DFT results

AlBO3 in Pbcn; DFT (r2SCAN); bulk modulus 229 GPa; vs measured: AlBO3 (R-3c): bulk modulus 207.2 GPa (synchrotron powder XRD in a diamond anvil cell at room temperature)
ZnAs2 in I4122; DFT-LDA; formation energy -0.05 eV per atom; vs measured: ZnAs2 (P21/c): formation enthalpy -73.61 kJ/mol (emf of a molten-salt cell)
Rb2CsKAg4S4 in C2/m; r2SCAN+SOC; calculated smallest direct gap 0.743 eV
CsCl-type ZrCo; vdW-DF2; volume 17.3 Å³ per atom; vs measured: volume 16.09 Å³/atom (diffraction)